Calculated properties

r2SCAN predicts that Lu6Cr3Th11O40 [P-42m, No. 111] has a shear modulus G of 61 GPa and a Young's modulus of 164 GPa. r2SCAN+rVV10 predicts that MgCO3·5H2O [P-1, No. 2] has a shear modulus G of 16 GPa and a Young's modulus of 40 GPa. r2SCAN gives ScInO3 [R-3] a shear modulus G of 77.4 GPa, a Young's modulus of 204 GPa, a transverse contraction ratio of 0.31, a crystal density of 5.65 g/cm³, a B of 181 GPa and a universal anisotropic index of 0.12. r2SCAN gives Al2CO (aluminum monoxycarbide) [I-42d, No. 122] a shear modulus G of 89 GPa and a Young's modulus of 227 GPa. r2SCAN gives TiCoIr2 [P4/mmm, No. 123] a shear modulus G of 124 GPa, a Young's modulus of 320 GPa, a transverse contraction ratio of 0.29, a crystal density of 15.1 g/cm³, a B of 255 GPa and a universal anisotropic index of 1.2. r2SCAN gives CaPd2Ge [Cmcm, No. 63] a shear modulus G of 30.3 GPa, a Young's modulus of 79.9 GPa, a transverse contraction ratio of 0.32, a crystal density of 7.23 g/cm³, a B of 72.5 GPa and a universal anisotropic index of 1.3. r2SCAN predicts that SrNiGa2 [Cmcm, No. 63] has a shear modulus G of 34.9 GPa, a Young's modulus of 88.4 GPa, a transverse contraction ratio of 0.27, a crystal density of 5.91 g/cm³, a B of 60.6 GPa and a universal anisotropic index of 0.63. r2SCAN predicts that YPdPtIn [P6_3mc, No. 186] has a shear modulus G of 37.8 GPa, a Young's modulus of 103 GPa, a transverse contraction ratio of 0.36, a crystal density of 10.4 g/cm³, a B of 121 GPa and a universal anisotropic index of 0.07. r2SCAN predicts that AgMnIrO6 [P-31c, No. 163] has a shear modulus G of 34.5 GPa, a Young's modulus of 93.4 GPa, a transverse contraction ratio of 0.35, a crystal density of 7.34 g/cm³, a B of 92.3 GPa and a universal anisotropic index of 4.7. r2SCAN gives Ta3Nb4Mo [P4/mmm] a shear modulus G of 47.9 GPa, a Young's modulus of 133 GPa, a transverse contraction ratio of 0.39, a crystal density of 11.9 g/cm³, a B of 195 GPa and a universal anisotropic index of 0.37. r2SCAN gives MnGe (manganese monogermanide) [P6/mmm, No. 191] a shear modulus G of 84.4 GPa, a Young's modulus of 207 GPa, a transverse contraction ratio of 0.23, a crystal density of 6.96 g/cm³, a B of 127 GPa and a universal anisotropic index of 0.22. Experiment gives MnGe (cubic B20, P213) a bulk modulus of 106 GPa (powder, neutron diffraction under pressure). r2SCAN predicts that Rh2HfAl [I4/mmm, No. 139] has a shear modulus G of 85.1 GPa, a Young's modulus of 224 GPa, a transverse contraction ratio of 0.32, a crystal density of 11.1 g/cm³, a B of 205 GPa and a universal anisotropic index of 0.66.